First-principles data

* MgCu2Zn10 (Fmmm): r²SCAN optical dielectric constant (real part, 633 nm) -24, ε<sub>2</sub> at 633 nm 24
* CaMg5Cu2 (Immm): r²SCAN bulk modulus 44 GPa
* Te<sub>73</sub>Ge<sub>14</sub>Se<sub>13</sub> glass: r2SCAN+rVV10 (remark: a learned potential made the glass; this method failed its lab check; its conductivities tend to be low) Allen–Feldman thermal conductivity κ<sub>AF</sub> at T = 600 K 0.131 W/(m K)
* AgClF<sub>2</sub> (P-1, No. 2): r2SCAN+rVV10 shifted to the HSE06 gap calculated optical absorption onset relative to E<sub>g</sub> 0.06 eV, direct optical absorption onset E<sub>onset</sub> at 10 μm⁻¹ 2.04 eV, limiting efficiency of a 0.5-micrometre-thick solar cell based on the direct absorption spectrum 20.8 %
* CuP2 (P21/c): r2SCAN+SOC r2SCAN+SOC band gap 1.00 eV; vs experiment: band gap = 1.51 eV (optical absorption edge at room temperature)
* Rb<sub>2</sub>Zr(AsO<sub>4</sub>)<sub>2</sub> (P-3, No. 147): r²SCAN energy above the convex hull 0.0 meV atom⁻¹, E<sub>coh</sub> 4.92 eV/atom, ρ<sub>calc</sub> 3.74 g/cm³
* Cu2CdGeTe2Se2 (Fmm2), Al on Ge's site, in the growth that favours it most: r2SCAN+rVV10 with HSE06 band edges formation energy in the 0 charge state with the Fermi level at the valence band maximum 0.84 eV, formation energy in the -1 charge state with the Fermi level at the valence band maximum 0.87 eV
* KNd2NbO6 (C2/m): r²SCAN average volume per atom 15 Å³ per atom
* Cd4SeF6 (R-3m): r2SCAN+SOC valence-band spin splitting 0.00 meV, spin-splitting parameter α of the valence band 0.00 eV Å, SOC-induced conduction-band spin splitting 0.00 meV, spin-splitting parameter α of the conduction band 0.00 eV Å
* PtRu<sub>3</sub> (Pm-3m, No. 221), at the lattice parameters of PtCu<sub>3</sub>: GGA-PBEsol near-Fermi-level density of states (DOS, window half-width ≈ 0.2 eV) 0.828 states/eV per atom, mean carrier speed at the Fermi energy 7.171 10⁵ m/s, orientationally averaged unscreened plasma frequency 9.971 eV, ρ<sub>0λ</sub> averaged over transport directions 3.761 10⁻¹⁶ Ω m²
* MgV<sub>2</sub>O<sub>4</sub> (P-1, No. 2): r2SCAN+U shifted to the HSE06 gap calculated optical absorption onset relative to E<sub>g</sub> 0.32 eV, direct optical absorption onset E<sub>onset</sub> at 10 μm⁻¹ 3.02 eV, direct-transition absorption coefficient α(589 nm) 0.00 per μm, limiting efficiency of a 0.5-micrometre-thick solar cell based on the direct absorption spectrum 5.7 %
* Zr<sub>3</sub>NiAl<sub>2</sub>C (Fd-3m, No. 227): r²SCAN R(450 nm) 44 %, R(550 nm) 51 %, R(633 nm) 56 %, R(650 nm) 57 %
* Mn<sub>2</sub>(BO<sub>3</sub>)F (Pnma, No. 62): r2SCAN+U (remark: without LO-TO splitting) highest optical phonon frequency at Γ 1353 cm-1
* BaAsPN<sub>4</sub> (Cc, No. 9): r²SCAN low-frequency dielectric constant 11
* SrP<sub>2</sub> (P2<sub>1</sub>/c, No. 14), P-site N, site multiplicity 4, Wyckoff letter e, coordinates 0.29 0.63 0.93: r2SCAN with HSE06 band edges (0/+) thermodynamic transition level above the valence band edge 0.10 eV, (0/+) thermodynamic transition level below the conduction band edge 1.35 eV, (2-/0) thermodynamic transition level above the valence band edge 1.42 eV, (2-/0) thermodynamic transition level below the conduction band edge 0.03 eV
* SrNb<sub>8</sub>O<sub>14</sub> (Pbam, No. 55), neutral O-site vacancy, Wyckoff position 4h (0.23, 0.68, 0.5), in the O-rich limit: r²SCAN energy of formation 5.1 eV